Simulation summary

Formula	Symmetry	Case	experiment	Functional	Result
Y$_8$C$_{24}$N$_{40}$	P3	-	-	r2SCAN+rVV10	cell volume per atom 15.4 A^3/atom
(001) Sn$_5$Co$_2$La$_4$ surface	C2/m	Sn termination above 2 La	-	r2SCAN	work function φ 4.20 eV
monoclinic HfO2	P21/c	Al on Hf's site next to F on O's site	-	PBE0	trap level E$_t$ − E$_v$ (+/0) 0.76 eV
NiZr$_2$La	P4/mmm	-	-	vdW-DF-cx	calculated band gap 0.00 eV
Pb$_3$O$_4$	P4$_2$/mbc	XPS Pb 4f7/2 signal	-	HSE06	binding energy relative to the valence band maximum 134.79 eV
HfMn2	R-3m	-	-	r2SCAN	first-neighbor distance r(Mn–Mn) 2.50 angstrom; minimum hafnium–manganese bond distance d$_{min}$ 2.91 angstrom
Ca3MgN	Pm-3m	-	-	r2SCAN	density ρ 2.107 g/cm^3; average nearest-neighbour interatomic distance 2.707 angstrom; lattice parameter along the a axis 4.999 angstrom; ⟨d⟩ from the Ca site to its 2 NNs 2.500 angstrom
C2H6N10O2	P-1	+2% biaxial strain in the (001) plane	unstrained C2H6N10O2 (P-1): volume = 8.73 Å³/atom (153 K, diffraction)	HSE06+D3	cell volume per atom 9.3 A^3/atom